Calculated properties

formula & space group & case & expt. & functional & remark & result \\
\hline
Sn(PO4)(OH) & P-1 & - & - & r2SCAN & - & hydrogen electric field gradient (V$_{zz}$) 3.49 ×10²¹ V/m²; η of the EFG at H 0.15; H quadrupolar coupling constant C$_Q$ (absolute value) 0.241 MHz; maximum hydrogen nuclear quadrupole resonance (NQR) frequency 0.190 MHz; phosphorus electric field gradient (V$_{zz}$) 1.64 ×10²¹ V/m²; η of the EFG at P 0.17 \\
Zn2TiON2 & Cmc21 & - & - & r²SCAN shifted to the HSE06 gap & - & photon energy hν at the 1 per micron onset of direct absorption 3.44 eV; calculated offset of the absorption onset above the band gap 0.07 eV; photon energy hν at the 10 per micron onset of direct absorption 4.30 eV; direct-transition absorption coefficient α(589 nm) 0.00 per μm; limiting efficiency of a 0.5-micrometre-thick solar cell based on the direct absorption spectrum 1.3 % \\
In$_3$ScF$_6$ & Fmmm, orthorhombic & - & - & r2SCAN & - & bandgap pressure coefficient α$_P$ -236 meV/GPa; calculated band-gap deformation potential dE_g/d ln V 7.42 eV; calculated rate of change of the minimum vertical gap with the natural logarithm of volume 7.50 eV; B 31.5 GPa \\
RuS$_2$ (ruthenium disulphide) & Pnnm, orthorhombic & - & - & r2SCAN & - & m$_h$* (∥ c) 0.78 m0; effective mass of holes in the a direction 0.81 m0; hole eff. mass (b direction) 1.1 m0 \\
VNiZnO$_4$ & C222$_1$, orthorhombic & - & - & r²SCAN+U & - & K$_0$ 185 GPa \\
CoSc$_6$Sb$_2$ & P$\bar{6}$2m, hexagonal & - & - & r2SCAN & - & average on-site plus induced spin moment μ$_s$ per Co 3.31 μ_B \\
RuAgCl$_4$ & P$\bar{1}$, triclinic & - & - & r²SCAN+rVV10 shifted to the HSE06 gap & - & refractive index in the long-wavelength limit 2.41; clamped-ion dielectric permittivity ε(∞) 5.83; n(589 nm) 2.11; static electronic birefringence 0.733; birefringence Δn at 589 nm 0.773; photon energy hν at the 1 per micron onset of direct absorption 1.64 eV \\
ZrPt$_8$ & I4/mmm, tetragonal & - & a = 8.411, c = 3.96 Å (polycrystal, X-ray diffraction at room temperature) & r2SCAN & - & mass density 19.34 g/cm3; mean nearest-neighbour distance 2.797 Å; cell length a 8.450 Å; c-axis length 3.974 Å; average Zr-site bond length (12 nearest neighbors) 2.801 Å \\
PtPd$_{14}$Ni & Amm2, orthorhombic & - & - & r2SCAN & - & spontaneous magnetization 0.35 T; spin polarisation P(E$_F$) -70 % \\
CeSi3N5 & P212121 & - & - & r2SCAN & - & shear modulus 103 GPa; elastic modulus 257 GPa; Poisson coefficient 0.25; mass density 4.63 g/cm3; B 169 GPa; elastic anisotropy index Aᵁ 0.25 \\
Hf$_2$S (dihafnium sulfide) & P$\bar{3}$m1, trigonal & - & - & PET-OMAD-S (machine-learned potential) & - & C44 88.00 GPa; Poisson's ratio ν$_H$ in the Hill approximation 0.299; longitudinal sound speed in the polycrystalline material 4.254 km/s; polycrystalline shear wave velocity 2.276 km/s; Debye temperature from elastic constants 284.6 K \\
GaRh$_2$BaAs & I4mm, tetragonal & - & - & HSE06 & - & calculated E$_{gap}$ 0.0 eV \\
InAg$_2$Au$_3$ & Pmmn, orthorhombic & (1 0 0) face, 7.2 Å thick film & - & HSE06 & doubtful & DOS within ~0.2 eV of E$_F$ 0.262 states/eV per atom \\
MnSrF$_6$ & R$\bar{3}$m, rhombohedral & - & - & r²SCAN+SOC & - & magnetocrystalline anisotropy energy per unit volume -0.085 MJ/m³; anisotropy energy E$_{ani}$ -0.052 meV per magnetic atom; magnetic polarization J (spin only) 0.35 T \\
LaRhPtIn2 & P4/nmm & - & - & r2SCAN & - & width of the energy range where the principal components of Re ε differ in sign 0.00 eV; mean interband ε″ (800–2500 nm) 40 \\
Mg$_2$Si (dimagnesium silicide) & Fm$\bar{3}$m, cubic & - & - & r2SCAN & - & average phonon frequency of the Mg atoms 218 cm⁻¹; average phonon frequency of the Si atoms 255 cm⁻¹ \\
Hg4CdF10 & I4/m & - & - & r2SCAN & - & mercury 5d occupation number per atom 9.9; mercury 5d band centre (filled states only, valence band top at zero) -3.23 eV; cadmium 4d occupation number per atom 10; cadmium 4d band centre (filled states only, valence band top at zero) -5.01 eV; fluorine 2p occupation number per atom 5.7; fluorine 2p band centre (filled states only, valence band top at zero) -2.08 eV \\
AuGaTe2 & I-42d & - & - & optB88-vdW & - & volume 32 Å^3/atom \\
Cu(001) coating on CuAlO$_2$(01$\bar{1}$2) (delafossite type) & - & - & - & r²SCAN+rVV10 with HSE06 band edges & - & n-SBH 1.73 eV \\
MgRhIrSn & F-43m & - & - & r2SCAN & - & electronic density of states N(E$_F$) with SO coupling 0.43 per eV per atom \\
Zn$_4$Rh$_5$Mg & P4/mmm, tetragonal & - & - & r2SCAN & - & interband part of Im ε(ω) at a photon energy of 3 eV 11; interband part of Im ε(ω) at a photon energy of 5 eV 4.5 \\
Au$_2$O$_3$ (digold trioxide) & Fdd2, orthorhombic & - & - & PET-OMAD-S (machine-learned potential) & without LO-TO splitting & highest-frequency Γ mode without LO–TO splitting 602 cm⁻¹ \\
amorphous Ge38Sb19S43 & - & - & - & r²SCAN+rVV10 & a learned potential made the glass & ρ 4.23 g/cm3 \\
LiAlO$_2$ (lithium metaaluminate) & I$\bar{4}$2d, tetragonal & - & LiAlO2 (phase not stated): refractive index = 1.6038 (at 589 nm, least principal value) & HSE06+BSE & - & ground-state direct-exciton binding energy 0.944 eV; first bright exciton energy E$_X$ 6.226 eV; real part of the complex refractive index at 589 nm with excitonic effects 1.704 \\